sodium auride (NaAu) (space group Fm-3m, #225) was studied in DFT-LDA, where its volume equals 23.5 Å³ per atom.
Within r2SCAN meta-GGA, NbCu7 (space group Fm-3m, #225) is found to have a volume of 12.6 Å³ per atom.
Within HISS, beta-Ti3Au is found to have a volume of 16.2 Å³ per atom. As measured, it has a volume of 16.54 Å³/atom (diffraction).
Ba2TiS4 (space group I4/mmm, #139) was studied in r2SCAN+rVV10, where its volume equals 25.2 Å³ per atom. Measurements on Ba2TiS4 (Pnma) find a volume of 27.27 Å³/atom (diffraction).
Y4S4TeSe (space group C2/m) was studied in DFT (PBEsol), where its volume equals 27.9 Å³ per atom.
Within r2SCAN+rVV10, Nb2CSe2 (space group R-3m) is found to have a volume of 17.5 Å³ per atom.
Cu3PSe3S (space group Pmn21, #31) was studied in r2SCAN meta-GGA, where its volume equals 19.5 Å³ per atom.
Within r2SCAN meta-GGA, KAuH2 (space group Pnma, #62) is found to have a volume of 19.5 Å³ per atom.
Within HSE06 hybrid DFT, Na2Se (space group P-3m1) is found to have a volume of 31.6 Å³ per atom. When Na2Se (Fm-3m) is measured, the volume is 26.31 Å³/atom (diffraction).
A configurationally random alloy of TaIr0.75Co2.25 (space group Pm-3m, #221) was studied in r2SCAN meta-GGA, where its volume equals 12.8 Å³ per atom.
Ag2CuRhF6 (space group P21/c) was studied in r2SCAN meta-GGA, where its volume equals 12.8 Å³ per atom.
BaFeI4 (space group I4122, #98) was studied in r2SCAN+U+rVV10, where its volume equals 46.3 Å³ per atom.